DFT results

V7Cr [I4/mmm]
functional: r²SCAN
lattice constant a: 4.181 Å
lattice constant c: 11.88 Å
density: 6.536 g/cm³
mean distance to the nearest neighbour: 2.552 Å

zinc-blende ZnTe, P = 2 GPa
functional: r²SCAN
lattice constant a: 6.039 Å
density: 5.820 g/cm³
mean distance to the nearest neighbour: 2.615 Å
shortest distance from Zn to its first shell of neighbours: 2.615 Å
longest distance from Zn to its first shell of neighbours: 2.615 Å
change in volume: -3.625 %
observed: ZnTe (F-43m) at ambient pressure: a = 6.1 Å (bulk); ZnTe (zincblende, F-43m) at ambient pressure: density = 5.72 g/cm³ (300 K)

BeAs2 [C2/c]
functional: HSE
lattice constant a: 10.65 Å
lattice constant b: 10.65 Å
lattice constant c: 8.358 Å
density: 4.695 g/cm³
mean distance to the nearest neighbour: 2.228 Å
β of the conventional cell: 108.6 °

Ti2Si2MoC5 [R3m]
functional: r²SCAN
lattice constant a: 3.180 Å
lattice constant c: 40.88 Å

GeSb2Te4 [R3m], Li replacing Ge, 1-in-4 replacement
functional: r2SCAN+rVV10
lattice constant a: 4.215 Å
lattice constant c: 42.52 Å
mean distance from the doped site to its 3 nearest neighbours: 2.785 Å
change in volume per atom: -1.215 %

CeFeSi [P4/nmm], +2.25% biaxial strain in the (001) plane
functional: GGA-PBEsol
lattice constant a: 4.082 Å
lattice constant c: 6.471 Å
density: 6.900 g/cm³
mean distance to the nearest neighbour: 2.524 Å
shortest distance from Fe to its first shell of neighbours: 2.353 Å
longest distance from Fe to its first shell of neighbours: 2.353 Å
observed: unstrained CeFeSi (tetragonal, P4/nmm): a = 4.062, c = 6.752 Å (X-ray diffraction)

Ba2OFAt [C2/m], Na replacing Ba (5-fold site), 1-in-12 replacement
functional: r²SCAN
lattice constant a: 14.19 Å
lattice constant b: 4.402 Å
lattice constant c: 10.68 Å
mean distance from the doped site to its 5 nearest neighbours: 2.430 Å
change in volume per atom: -1.690 %

Na2MgHgF6 [R3], uniaxially strained by -0.5% along [1-100]
functional: r²SCAN
lattice constant a: 5.600 Å
lattice constant c: 14.56 Å
density: 4.832 g/cm³
mean distance to the nearest neighbour: 2.071 Å
shortest distance from Na to its first shell of neighbours: 2.216 Å
longest distance from Na to its first shell of neighbours: 2.377 Å

KY(TeO3)2 [Pnma]
functional: GGA-PBEsol
lattice constant a: 13.419 Å
lattice constant b: 6.031 Å
lattice constant c: 8.437 Å
observed: a = 13.563, b = 5.991, c = 8.56 Å (298 K, diffraction, on the paper's own axes)

NiAs-type MoN [P63/mmc]
functional: r²SCAN
lattice constant a: 2.853 Å
lattice constant c: 5.677 Å
density: 9.126 g/cm³
mean distance to the nearest neighbour: 2.174 Å
shortest distance from N to its first shell of neighbours: 2.174 Å
longest distance from N to its first shell of neighbours: 2.174 Å
observed: MoN (hexagonal): density = 9.2 g/cm³ (298 K)

Ti3GaO [Cmcm], Mo replacing Ti (site 2 of 2), 1-in-18 replacement
functional: r²SCAN
lattice constant a: 3.093 Å
lattice constant b: 10.56 Å
lattice constant c: 8.202 Å
mean distance from the doped site to its 2 nearest neighbours: 2.255 Å
change in volume per atom: -0.299 %

ordered Sc0.5Al0.5N [P-4m2], P = 3 GPa
functional: GGA-PBEsol
lattice constant a: 3.235 Å
lattice constant c: 4.624 Å
density: 3.430 g/cm³
mean distance to the nearest neighbour: 1.956 Å
shortest distance from Al to its first shell of neighbours: 1.921 Å
longest distance from Al to its first shell of neighbours: 1.921 Å

KCu3Se2 [C2/m], Zn replacing Cu (9-fold site), 1-in-18 replacement
functional: r²SCAN
lattice constant a: 15.19 Å
lattice constant b: 3.960 Å
lattice constant c: 8.549 Å
mean distance from the doped site to its 9 nearest neighbours: 2.712 Å
change in volume per atom: 1.007 %

BaSrNi2Sn2 [Cm], -0.75% biaxial strain in the (001) plane
functional: r²SCAN
lattice constant a: 12.38 Å
lattice constant b: 4.385 Å
lattice constant c: 5.888 Å
density: 6.105 g/cm³
mean distance to the nearest neighbour: 2.662 Å
shortest distance from Ba to its first shell of neighbours: 2.973 Å

Ti2Pd2GaSb [Ama2], P = 10 GPa
functional: r²SCAN
lattice constant a: 8.389 Å
lattice constant b: 8.412 Å
lattice constant c: 11.85 Å
density: 7.943 g/cm³
mean distance to the nearest neighbour: 2.520 Å
shortest distance from Ti to its first shell of neighbours: 2.431 Å

Cu2HgGeS2Te2 [Fmm2], biaxially strained by +0.8% in the (010) plane
functional: r²SCAN
lattice constant a: 8.351 Å
lattice constant b: 8.290 Å
lattice constant c: 11.29 Å
density: 6.114 g/cm³
mean distance to the nearest neighbour: 2.432 Å
shortest distance from Cu to its first shell of neighbours: 2.328 Å

ZnGeH6 [R-3]
functional: GGA-PBEsol
lattice constant a: 4.875 Å
lattice constant c: 11.94 Å
density: 2.919 g/cm³
mean distance to the nearest neighbour: 1.710 Å

Cu2SnSe2Te [Cmc21], P = 0.5 GPa
functional: GGA-PBEsol
lattice constant a: 12.18 Å
lattice constant b: 7.078 Å
lattice constant c: 6.747 Å
density: 6.068 g/cm³
mean distance to the nearest neighbour: 2.441 Å
mean distance from the Cu site to its 4 nearest neighbours: 2.426 Å

RuPt14Pd [P4/mmm]
functional: r²SCAN
lattice constant a: 5.546 Å
lattice constant c: 7.875 Å

LaScAl2O6 [Imm2], biaxially strained by -0.8% in the (001) plane
functional: r²SCAN
lattice constant a: 5.258 Å
lattice constant b: 7.355 Å
lattice constant c: 5.251 Å
density: 5.460 g/cm³
mean distance to the nearest neighbour: 1.954 Å
shortest distance from Sc to its first shell of neighbours: 2.171 Å

SiI4 [Pa-3]
functional: r²SCAN
lattice constant a: 12.305 Å
observed: a = 11.98 Å (diffraction)

NaCuMnSe2 [Cm]
functional: r²SCAN
lattice constant a: 7.085 Å
lattice constant b: 4.093 Å
lattice constant c: 7.146 Å
density: 4.799 g/cm³
mean distance to the nearest neighbour: 2.579 Å
β of the conventional cell: 90.06 °

Cd2HgS2Te [Imm2]
functional: HSE
lattice constant a: 4.334 Å
lattice constant b: 12.98 Å
lattice constant c: 6.091 Å
density: 5.983 g/cm³
mean distance to the nearest neighbour: 2.599 Å
shortest distance between two atoms: 2.554 Å

Fe2P [P-62m]
functional: OFR2
lattice constant a: 5.762 Å
lattice constant c: 3.394 Å
observed: a = 5.865, c = 3.456 Å (Fe2P type)

NbWRu2Ni4Si10 [C2], P = 4.5 GPa
functional: r²SCAN
lattice constant a: 5.524 Å
lattice constant b: 16.48 Å
lattice constant c: 5.522 Å
density: 6.572 g/cm³
mean distance to the nearest neighbour: 2.354 Å
shortest distance from W to its first shell of neighbours: 2.429 Å

LaPdZn [Pnma], Li replacing Zn, 1-in-8 replacement
functional: r²SCAN
lattice constant a: 7.229 Å
lattice constant b: 4.373 Å
lattice constant c: 8.208 Å
mean distance from the doped site to its 4 nearest neighbours: 2.786 Å
change in volume per atom: 0.656 %

Ga3AlP2Sb2 [Pm]
functional: r²SCAN
lattice constant a: 6.706 Å
lattice constant b: 4.085 Å
lattice constant c: 7.091 Å

CaMg2P2 [P-3m1], uniaxially strained by -2.4% along [0001]
functional: r²SCAN
lattice constant a: 4.247 Å
lattice constant c: 6.785 Å
density: 2.360 g/cm³
mean distance to the nearest neighbour: 2.650 Å
shortest distance from Ca to its first shell of neighbours: 2.990 Å
longest distance from Ca to its first shell of neighbours: 2.990 Å

Ba4GaTaO8 [Cmmm]
functional: r²SCAN
lattice constant a: 5.760 Å
lattice constant b: 13.27 Å
lattice constant c: 5.752 Å
density: 7.012 g/cm³
mean distance to the nearest neighbour: 2.194 Å

V3Al [Pm-3n], Ge replacing Al, 12.5% Ge doping
functional: r²SCAN
lattice constant a: 4.776 Å
mean distance from the doped site to its 12 nearest neighbours: 2.648 Å
change in volume per atom: -0.420 %

Y2Rh3Si [P63/mmc]
functional: r²SCAN
lattice constant a: 5.536 Å
lattice constant c: 7.780 Å

Mg2GeO4 [Imma]
functional: r²SCAN
lattice constant a: 5.818 Å
lattice constant b: 11.76 Å
lattice constant c: 8.383 Å
density: 4.289 g/cm³
mean distance to the nearest neighbour: 1.863 Å
shortest distance from O to its first shell of neighbours: 1.755 Å
observed: Mg2GeO4 (olivine, Pnma): density = 4.04 g/cm³